Calculated properties

crystal	symmetry	case	theory	result	measured
Hf15Te16	I4mm	-	r2SCAN+rVV10	energy per unit area required to peel a layer from the bulk 29.8 meV/Å^2; non-dispersion part of the exfoliation energy 9.2 meV/Å^2	-
gamma-TaNO	-	point defect Na_Ta (next to 4 N and 2 O), 1-in-16 replacement	hybrid DFT (HSE06)	computed width of the largest electronic gap close to E_F 2.451 eV; computed E_LUMO − E_HOMO 2.451 eV	undoped TaNO (C2/m): optical gap 2.15 eV (roughly, at an unstated temperature)
GaCrSe3	Pnma	at 300 K	DFT (r2SCAN)	κ_L 9.9 W/m-K; monoisotopic lattice thermal conductivity 10 W/m-K; lattice thermal conductivity at a grain size of 100 nm 4.9 W/m-K; thermal diffusivity α (lattice only) 6.2 mm²/s; C_V per unit volume 1.61 MJ/(m³ K); heat-capacity-weighted mean anharmonic linewidth relative to frequency (%) 0.66	-
Rh2Sn3S3	R-3	-	DFT (r2SCAN)	lattice thermal conductivity along the a axis at 300 K from the Boltzmann transport equation with r2SCAN 8.40 W/m-K; b-axis lattice thermal conductivity at 300 K from the Boltzmann transport equation with r2SCAN 8.40 W/m-K; c-axis phonon thermal conductivity κ_ph at T = 300 K (Boltzmann transport equation, r²SCAN meta-GGA) 9.50 W/m-K; phonon mean free path at 50% cumulative lattice thermal conductivity at 300 K (BTE, r2SCAN) 195.0 nm; average lattice thermal conductivity κ_L at 300 K without isotope scattering (Boltzmann transport equation, r2SCAN) 8.91 W/m-K; Γ_4ph/Γ_total of heat-carrying phonons at 300 K (r2SCAN, BTE) 3.0 %	-
LiTmZrSe4	P4122	-	DFT (r2SCAN)	theoretical density 5.37 g/cm3; decomposition energy (negative if stable) 6 meV/atom	-
Mg2AlVO6	R3	-	DFT (r2SCAN)	electron effective mass 6.60 m0	-
RhGeTe	Pbca	-	hybrid DFT (HSE06)	computed VBM–CBM gap 0.7 eV	-
Sc3In3ZrSe8	R-3m	point defect Mg_Sc, in the growth limit that most favours this defect	r2SCAN+rVV10 with HSE06 band edges	E_form at the VBM (q = 0) 0.23 eV; E_form at the VBM (q = -1) 0.23 eV	-
Li3CuFe2O6	C2/m	-	r2SCAN+U	per-atom electron population of the occupied Cu(3d) states 9.0; band center ε_3d − E_VBM of occupied Cu states -4.96 eV; per-atom electron population of the occupied Fe(3d) states 5.7; band center ε_3d − E_VBM of occupied Fe states -5.77 eV; per-atom electron population of the occupied O(2p) states 5.2; band center ε_2p − E_VBM of occupied O states -2.86 eV	-
SrCaSe2	R-3m	-	r2SCAN+rVV10	root mean square atomic displacement (Sr, ∥ c, 298 K) 0.095 Å; Sr RMS displacement ⊥ c at 298 K 0.093 Å; root mean square atomic displacement (Ca, ∥ c, 298 K) 0.096 Å; Ca RMS displacement ⊥ c at 298 K 0.098 Å; root mean square atomic displacement (Se, ∥ c, 298 K) 0.092 Å; Se RMS displacement ⊥ c at 298 K 0.092 Å	-
CaYIn2	Fm-3m	-	DFT (r2SCAN)	position of the reflectivity dip 720 nm; reflectivity at the bottom of the spectral dip 49 %	-
Mn2TiN3	P-3m1	-	DFT (r2SCAN)	bulk modulus B_0 193 GPa	-